* Tl2SnPbSe3 in Cm: HSE06 calculated Eg^dir 0.984 eV, hole effective mass (harmonic mean over directions) 0.185 m0
* Hf2AgN3 in P-3m1, No. 164, on the lattice of NaHf2N3: HSE06 calculated Eg^dir 3.201 eV
* NbGaBa2O6 in P4/mmm, No. 123, -0.8% uniaxial strain along [100]: GW (G0W0@PBEsol) calculated Eg^dir 2.764 eV
* TaScBa2O6 in I4/m, No. 87, on the lattice of Sr2ScTaO6: HSE06 calculated Eg^dir 4.758 eV; vs experimental value: unstrained TaScBa2O6 (Fm-3m): band gap = 4.66 eV (powder, diffuse reflectance)
* KB2BiO6 in R-3, No. 148: LDA calculated Eg^dir 2.293 eV
* BaCa3MgTe5 in Cm: HSE06 calculated Eg^dir 2.767 eV, hole effective mass (harmonic mean over directions) 0.342 m0
* AlSiTe3 in C2/m, No. 12, +0.5% biaxial strain in the (001) plane: evGW@r2SCAN calculated Eg^dir 2.070 eV
* CuYBaS3 in Cmcm, No. 63: vdW-DF calculated Eg^dir 1.481 eV